{"formula": "B2 RhY(100) slab", "case": "terminated by half a layer of Y over Rh", "xc": "r2SCAN meta-GGA", "direction-averaged surface stress (tensile positive) [N/m]": 3.4}
{"formula": "In2Al2NAs3", "sg": "P3m1", "xc": "SCAN", "remark": "doubtful: it includes the strain energy of another functional's geometry", "E_f [eV per atom]": -0.19}
{"formula": "PdGe4", "sg": "P4/nbm", "xc": "r²SCAN+rVV10", "modulus of the germanium nuclear quadrupole coupling e²Qq/h [MHz]": 33.0, "max. NQR freq. (Ge) [MHz]": 5.49}
{"formula": "CsS (010)/Si (111) heterointerface", "xc": "r²SCAN+rVV10 with HSE06 band edges", "valence band offset (CsS relative to Si) [eV]": -0.983, "conduction band offset (CsS relative to Si) [eV]": 0.604}
{"formula": "SnKS3", "sg": "P-1", "xc": "r²SCAN+rVV10", "principal component of the electric field gradient at the potassium site [×10²¹ V/m²]": 0.72, "EFG asymmetry parameter η at the K site": 0.62, "modulus of the potassium nuclear quadrupole coupling e²Qq/h [MHz]": 1.05, "max. NQR freq. (K) [MHz]": 0.558, "principal component of the electric field gradient at the tin site [×10²¹ V/m²]": -4.56, "EFG asymmetry parameter η at the Sn site": 0.41}
{"formula": "M'-TaGdO4", "case": "(001) biaxial strain, ε = -1%", "xc": "DFT (PBEsol)", "magnetic moment [Bohr magnetons per atom]": 1.17, "lab value": "unstrained TaGdO4 (C2/c): saturation moment per atom = 1.147 μB (powder, saturating magnetisation at 2 K and 9 T)"}
{"formula": "HfGe2 on BeTe (110)", "xc": "r2SCAN meta-GGA", "interface energy per unit area [J m⁻²]": 0.73}
{"formula": "melt-quenched amorphous Si0.5Y0.29La0.21O1.75", "xc": "r²SCAN+rVV10", "remark": "a learned potential made the glass", "density d [g/cm3]": 4.25}
{"formula": "In2Ir3NiCo", "sg": "P63/mmc", "xc": "r2SCAN meta-GGA", "calculated band gap [eV]": 0.00}
{"formula": "a-Y2O3–In2AsP interface", "xc": "r2SCAN meta-GGA", "remark": "a learned potential made the glass; this method failed its lab check", "density of the dielectric [g/cm3]": 4.997, "electronic dielectric constant of the gate insulator": 3.810}
{"formula": "Sn5TeSe4", "sg": "I4", "xc": "r²SCAN+rVV10", "modulus of elasticity in shear [GPa]": 13.3, "elastic modulus [GPa]": 35.9, "Poisson's ratio ν": 0.35, "ρ_calc [g/cm3]": 6.10, "bulk modulus under hydrostatic loading [GPa]": 38.5, "universal anisotropy factor A_U": 65}
{"formula": "ZnBeGe2N4", "sg": "I-4", "xc": "DFT (PBEsol)", "static ε_r": 10.1}
{"formula": "MgHgTe2", "sg": "P-4m2", "xc": "r²SCAN+rVV10", "volume per atom [Å^3/atom]": 34.0}
{"formula": "Al3S3I", "sg": "Pnma", "xc": "r²SCAN+rVV10", "E_f [eV per atom]": -0.98}
{"formula": "In4HgP4S", "sg": "R3m", "xc": "HSE06 with spin–orbit coupling", "Seebeck coefficient α at 600 K without doping [μV K⁻¹]": -748, "Seebeck coefficient α at 900 K without doping [μV K⁻¹]": -489}
{"formula": "CuSe2 (101)/Ge (100)", "xc": "r²SCAN+rVV10 with HSE06 band edges", "remark": "this method failed a lab check: a barrier's change between two metals on one substrate", "n-type SBH [eV]": 0.55, "p-type SBH [eV]": 0.12}
{"formula": "Lu3TeS2", "sg": "P-3m1", "case": "with the lattice vectors of La3TeS2", "xc": "r2SCAN meta-GGA", "average DOS within approximately ±0.2 eV of the Fermi level [states/eV per atom]": 0.635, "direction-averaged ω_p [eV]": 3.042, "basal-plane Drude plasma energy ħω_p [eV]": 3.108, "ω_p ∥ c [eV]": 2.903, "directionally averaged resistivity–mean free path product [10⁻¹⁶ Ω m²]": 23.24, "ab-plane ρ × λ [10⁻¹⁶ Ω m²]": 24.78}
{"formula": "α-Y2NCl3", "xc": "r2SCAN meta-GGA", "electron effective mass along a [mₑ]": 0.95, "electron m* (∥ c) [mₑ]": 1.1, "electron mass parallel to the b-axis [mₑ]": 2.5}
{"formula": "Pt6SnPb5", "sg": "R32", "case": "-2.25% biaxial strain in the (0001) plane", "xc": "PET-MAD-S 1.6 (machine-learned potential)", "remark": "without LO-TO splitting", "highest phonon wavenumber at q = 0 (without LO–TO splitting) [cm⁻¹]": 169}
{"formula": "Co4VTi5", "sg": "P4/mmm", "xc": "r2SCAN meta-GGA", "ρ_calc [g/cm3]": 6.38, "energy above the lowest-energy combination of other phases [meV/atom]": 19, "atomization energy per atom [eV per atom]": 4.99, "DOS at E_F [per eV per atom]": 0.68}
{"formula": "2H-MoSe2", "sg": "P63/mmc", "case": "iron dopant on a molybdenum site, at the chemical potential limit most favorable to the defect", "xc": "r²SCAN+rVV10 with HSE06 band edges", "remark": "The perfect crystal gains by a distortion that a defect or a carrier set off in another calculation, so it is probably unstable at 0 K, and these numbers are for the undistorted form", "defect formation energy with E_F halfway between the VBM and CBM [eV]": 1.61}
{"formula": "Cu3AgIr", "sg": "Cm", "case": "(001) biaxial strain, ε = +1.2%", "xc": "r2SCAN meta-GGA", "min. optical phonon freq. at Γ (imag. as negative) [cm⁻¹]": 50.48}
{"formula": "CdRb3H5", "sg": "I4/mcm", "xc": "r2SCAN meta-GGA", "electron effective mass [mₑ]": 0.70}
{"formula": "amorphous Nb0.6Si0.4O2.3 on Ge", "xc": "dielectric-dependent PBE0", "remark": "a learned potential made the glass; this method failed its lab check", "calculated insulator band gap [eV]": 6.138}
{"formula": "Mo3IrB3", "sg": "Cmcm", "xc": "r2SCAN meta-GGA", "average net Bader charge per Mo atom [e]": 0.87, "average net Bader charge per Ir atom [e]": -0.95, "average net Bader charge per B atom [e]": -0.55}
{"formula": "BaLiP", "sg": "P63/mmc", "case": "hole transport", "xc": "r²SCAN with spin–orbit coupling", "Seebeck coefficient at room temperature and a carrier concentration of 1e+18 cm⁻³ [μV K⁻¹]": 460, "Seebeck coefficient at room temperature and a carrier concentration of 1e+19 cm⁻³ [μV K⁻¹]": 272, "Seebeck coefficient at room temperature and a carrier concentration of 1e+20 cm⁻³ [μV K⁻¹]": 126, "Seebeck coefficient at room temperature and a carrier concentration of 1e+21 cm⁻³ [μV K⁻¹]": 48}
{"formula": "SrSn3Se4", "sg": "Pm", "case": "electrons", "xc": "r²SCAN with spin–orbit coupling", "remark": "The undoped crystal's own electrons and holes change the coefficient by 10 μV/K or more up to 10¹⁸ per cm³ at 900 K, and the second set's often at heavier doping and lower temperature too. Those values hang on the gap, and on giving electrons and holes the same relaxation time. r2SCAN usually makes a gap too narrow. HSE06 gives these bands a gap of 0.83 eV", "Seebeck coefficient at 600 K and a carrier concentration of 1e+18 cm⁻³ [μV K⁻¹]": -554, "Seebeck coefficient at 600 K and a carrier concentration of 1e+19 cm⁻³ [μV K⁻¹]": -361, "Seebeck coefficient at 600 K and a carrier concentration of 1e+20 cm⁻³ [μV K⁻¹]": -181, "Seebeck coefficient at 600 K and a carrier concentration of 1e+21 cm⁻³ [μV K⁻¹]": -64}
{"formula": "K2NbI2Br4", "sg": "C2/m", "xc": "r²SCAN+rVV10", "principal component of the electric field gradient at the potassium site [×10²¹ V/m²]": -0.47, "EFG asymmetry parameter η at the K site": 0.36, "modulus of the potassium nuclear quadrupole coupling e²Qq/h [MHz]": 0.689, "max. NQR freq. (K) [MHz]": 0.352, "principal component of the electric field gradient at the niobium site [×10²¹ V/m²]": 10.2, "EFG asymmetry parameter η at the Nb site": 0.19}
{"formula": "marcasite-type RuAs2", "sg": "Pnnm", "xc": "r2SCAN meta-GGA", "Fröhlich α (electrons)": 0.344, "electron polaron binding energy [meV]": 12, "electron effective mass including polaronic renormalisation [mₑ]": 0.82, "hole Fröhlich coupling constant": 0.216, "polaron binding energy for holes [meV]": 7.5, "effective mass of the hole polaron [mₑ]": 0.33}
{"formula": "Al4InRh5", "sg": "P4/mmm", "xc": "r2SCAN meta-GGA", "ρλ along the worst axis [×10⁻¹⁶ Ω m²]": 19.2}
{"formula": "AlZn2Cu6", "sg": "C2/m", "xc": "r2SCAN meta-GGA", "bare conduction-electron plasma energy E_p [eV]": 8.49, "minimum Drude plasma frequency over polarization directions [eV]": 8.04, "lowest plasmon excitation energy [eV]": 12.89, "localized surface plasmon resonance quality factor −ε_1/ε_2 at 633 nm": 2.1, "α_s (opaque sample) [%]": 20, "light transmittance τ_v of a 10 nm layer [%]": 42}
{"formula": "GaMgAgSe3", "sg": "Cm", "case": "vacant silver site", "xc": "r²SCAN+rVV10 with HSE06 band edges", "remark": "further charges may be stable", "no. of unpaired electrons for defect charge 0": 1, "no. of unpaired electrons for defect charge -1": 0.00}